DFT results

Formula	Symmetry	Method	Remark	Result	measured
UFe2O6	P-31c	r²SCAN	-	largest atomic moment 3.87 μB; magnetisation 0.00 T; lead of parallel spins over the best other order -220 meV per magnetic atom	-
gamma′-PtFe3N	-	GGA-PBEsol	-	largest atomic moment 2.26 μB; magnetisation 1.68 T; size of the spin polarisation at Fermi level 57 %; lead of parallel spins over the best other order 60 meV per magnetic atom	saturation moment per atom 1.55 μB
OsCrCeO6	P2_1/c	r²SCAN+U	-	largest atomic moment 2.33 μB; magnetisation 0.00 T	-
PdMnCs2Cl6	I4/mmm	PBE+U	-	largest atomic moment 4.34 μB; magnetisation 0.00 T; lead of parallel spins over the best other order -9 meV per magnetic atom	-
GaIn3Sc4	I4/mmm	GGA-PBE	-	largest atomic moment 0.27 μB; magnetisation 0.00 T; size of the spin polarisation at Fermi level 0.0 %; lead of parallel spins over the best other order -6.1 meV per magnetic atom	-
Ni6Mn7Li7Ge7	R3	r²SCAN	-	largest atomic moment 3.82 μB; magnetisation 0.96 T; size of the spin polarisation at Fermi level 66 %; lead of parallel spins over the best other order 71 meV per magnetic atom	-
ScI2	P-3m1	r²SCAN+rVV10	the magnetic order is undecided	largest atomic moment 0.27 μB; magnetisation 0.00 T; size of the spin polarisation at Fermi level 0.0 %; lead of parallel spins over the best other order -4 meV per magnetic atom	-
FeCrAs	F-43m	r²SCAN	-	largest atomic moment 3.05 μB; magnetisation 0.26 T; size of the spin polarisation at Fermi level 93 %	FeCrAs (P-62m): ordered moment 1.11 μB (single crystal, for Cr, 2.5 K, single-crystal neutron diffraction)